Computed values

tetragonal Ti$_5$Se$_4$ in I4/m; DFT (r2SCAN); d ln M/d ln V 12.9; B 54.0 GPa
tetragonal MnCoGa in I4mm; DFT (r2SCAN); d ln M/d ln V 0.29; B 155 GPa
orthorhombic FeTaSe$_4$ in Pmn2$_1$; r²SCAN+rVV10; d ln M/d ln V 0.54; B 32.8 GPa
Ba2Sr8Ni in P-1; DFT (r2SCAN); d ln M/d ln V -0.06; B 11.7 GPa
Sc5MgIn2 in Amm2; DFT (r2SCAN); d ln M/d ln V 0.20; B 64.3 GPa
rhombohedral Cr$_3$Fe$_2$Si$_2$ in R3m; DFT (r2SCAN); d ln M/d ln V 4.13; B 157 GPa
cubic VZn$_7$ in Fm$\bar{3}$m; DFT (r2SCAN); d ln M/d ln V 4.58; B 85.6 GPa
orthorhombic FePd$_5$ in Cmmm; DFT (r2SCAN); d ln M/d ln V 0.08; B 185 GPa
tetragonal VNiRhPt in I$\bar{4}$m2; DFT (r2SCAN); d ln M/d ln V 6.76; B 245 GPa
hexagonal MgCo$_3$Ru$_3$P$_4$ in P$\bar{6}$m2; DFT (r2SCAN); d ln M/d ln V 5.56; B 207 GPa
tetragonal Sr$_5$InSi$_2$ in I4/mcm; DFT (r2SCAN); d ln M/d ln V 0.18; B 30.2 GPa
V2WPt8 in C2/m; DFT (r2SCAN); d ln M/d ln V 2.77; B 259 GPa
monoclinic V$_2$MoTe$_6$ in C2/m; r²SCAN+rVV10; d ln M/d ln V 1.70; B 29.0 GPa
monoclinic Sr$_6$AlIr$_2$O$_{12}$ in C2/m; DFT (r2SCAN); d ln M/d ln V 0.04; B 141 GPa
monoclinic Mg$_2$V$_4$O$_9$ in C2/c; r²SCAN+U; d ln M/d ln V 0.31; B 201 GPa
Fe5Co in Cmmm; DFT (r2SCAN); d ln M/d ln V 0.47; B 191 GPa
tetragonal FePt$_4$Ag in P4/mmm; DFT (r2SCAN); d ln M/d ln V 0.28; B 212 GPa
alpha-Sr$_2$VO$_4$ in I4/mmm; r²SCAN+U; d ln M/d ln V 0.59; B 129 GPa; vs experimental value: bulk modulus = 135 GPa (powder, Vinet fit)
orthorhombic CrNiRuRh in Pmmm; DFT (r2SCAN); d ln M/d ln V 2.27; B 192 GPa
tetragonal Co$_2$Ge in P4/nmm; DFT (r2SCAN); d ln M/d ln V 2.15; B 150 GPa
monoclinic Co$_3$Rh$_2$Pt$_2$ in C2/m; DFT (r2SCAN); d ln M/d ln V 0.83; B 224 GPa
monoclinic Y$_2$Co$_2$GeSiC in Cm; DFT (r2SCAN); d ln M/d ln V 3.56; B 121 GPa
TiV6Al2 in C2/m; DFT (r2SCAN); d ln M/d ln V 2.94; B 126 GPa
Co2Ni6Rh in C2/m; DFT (r2SCAN); d ln M/d ln V 0.54; B 221 GPa